Zr3CN2 [Immm], neutral missing Zr atom (v_Zr), under Zr-rich growth conditions, 2a site at x = 0, y = 0, z = 0 by r2SCAN -> E_f (unrelaxed) 5.41 eV, change in total magnetic moment 0.0 μ_B
alpha-germanium(II) selenide [Pnma] by HSE06 -> calculated energy band gap 1.36 eV [lab value: band gap = 1.2 eV (optical)]